First-principles data

Within r²SCAN+rVV10, Zn2Cd2Te3Se (space group #5) is found to have a volume of 29.6 Å³/atom.
Within r2SCAN, Al4RuLaSi2 (space group #123) is found to have a volume of 18.2 Å³/atom.
Within SCAN+rVV10, SnTiHf2C4 (space group #156) is found to have a volume of 14.9 Å³/atom.
GaNdBaO4 (space group #19) was studied in HSEsol, where its volume equals 14.3 Å³/atom. Experiment gives GaNdBaO4 (P212121) a volume of 14.85 Å³/atom (diffraction).
Within SevenNet-l3i5 (machine-learned potential), rock-salt ZnS (space group Fm-3m) is found to have a volume of 16.8 Å³/atom. When ZnS (4-layer polytype, P63mc) is measured, the volume is 19.81 Å³/atom (diffraction).
K2CoCl4 (space group P21/c) was studied in r²SCAN+U+rVV10, where its volume equals 27.3 Å³/atom. Experiment gives it a volume of 28.35 Å³/atom (diffraction).
Within r²SCAN+rVV10, BeS2C2N2 (space group #5) is found to have a volume of 14.7 Å³/atom.
Within r2SCAN, Tc2Y2O7 (space group #227) is found to have a volume of 12.1 Å³/atom.
Co3HfB2 (space group #191) was studied in r²SCAN+rVV10, where its volume equals 10.0 Å³/atom. Measurements on Co3HfB2 (P6/mmm) find a volume of 10.27 Å³/atom (diffraction).
beta-beryllium monoxide was studied in r2SCAN, where its volume equals 7.1 Å³/atom. Experiment gives it a volume of 6.97 Å³/atom (diffraction).
Within r²SCAN+rVV10, zinc molybdenum oxide (space group #15) is found to have a volume of 11.7 Å³/atom. Experiment gives ZnMoO4 (P-1) a volume of 14.27 Å³/atom (diffraction).
Within r²SCAN+U, Li4Fe3SbP4O16 (space group #1) is found to have a volume of 11.2 Å³/atom.
Within r2SCAN, GaIn3La3 (space group #12) is found to have a volume of 29.8 Å³/atom.
Within HSE06, VNbTaN3 (space group #156) (+1.5% biaxial strain in the (0001) plane) is found to have a volume of 10.2 Å³/atom.
Within PBEsol, Ti3TaCN3 (space group #187) is found to have a volume of 11.5 Å³/atom.
HgAu2SiSTe3 (space group #8) was studied in PBE0-1/3, where its volume equals 28.4 Å³/atom.